First-principles data

crystal  symmetry  case  theory  volume [Å³ per atom]  lab value
Al2InN3  Cmc21  -  HSE06  11.8  -
Mn5Ca2Ba7O20  R-3m  -  r²SCAN+U  14.8  -
Ru3As7P5  P1  +1% [010] uniaxial strain  PBEsol  17.4  -
Ir6TiTa  P-6m2  -  MACE-MPA-0 (machine-learned potential)  14.8  -
Sn4Pd3NiSr2  P-4m2  -  r2SCAN  22.7  -
alpha-AlF3  R-3c  -  r2SCAN  10.7  volume 10.92 Å³/atom (diffraction)
Ta5Ga2Sn  Fmmm  -  r2SCAN  17.4  -
Li2Pb2STeF2  P4mm  -  LDA  18.5  -
CrAlNiO4  P4122  -  r²SCAN+U  9.7  -
Zn3Hg2MgS6  P3m1  at 2 GPa  r2SCAN  21.5  -
Bi4Ba3O12  Im-3m  -  r2SCAN  16.5  -
BiNi2Te  P-6m2  -  r2SCAN  18.7  -